Calculated properties

| crystal | space group | system | method | mean atomic volume [Å³ per atom] | lab value |
|---|---|---|---|---|---|
| monoclinic La3Cu2Zn4 | C2/m, #12 | - | HISS | 23 | - |
| hexagonal trithallium phosphate | P63, #173 | - | HSE06 | 22 | - |
| RaMgGe | P4/nmm | - | r2SCAN | 30 | - |
| hexagonal SrPt3Cu2 | P6/mmm, #191 | - | r2SCAN | 17 | - |
| NiAs-type PtSn | P63/mmc, #194 | biaxially strained by +0.75% in the (11-20) plane | PBEsol | 20 | unstrained PtSn (P63/mmc): volume = 19.91 Å³/atom (diffraction) |
| triclinic CuAg3Zn2Si2S8 | P1, #1 | ε_[010] = -1%, uniaxial | r2SCAN | 20 | - |
| monoclinic NaNi(SO4)F·2H2O | P21/m, #11 | - | r2SCAN+U | 10 | - |
| tetragonal Sr2Pd3AuZn4 | P-4m2, #115 | - | r2SCAN | 20 | - |
| CdHfO3 | R-3 | - | MACE-MPA-0 (machine-learned potential) | 14 | - |
| orthorhombic LaMg2TaN4 | Pmn21, #31 | - | r2SCAN | 15 | - |
| trigonal HfZrTiTe6 | P3m1, #156 | - | rVV10 | 30 | - |
| rhombohedral lead chloroplatinate | R-3m, #166 | - | r2SCAN+rVV10 | 27 | - |
| hexagonal Zr2CoAl3 | P63/mmc, #194 | - | r2SCAN | 17 | - |
| monoclinic SrIn4As2 | C2/m, #12 | - | r2SCAN | 27 | - |
| monoclinic Li5Mn2CrO8 | C2/m, #12 | - | r2SCAN+U | 8 | - |
| NaAlAsH | P63mc | at 3 GPa | PBEsol | 17 | - |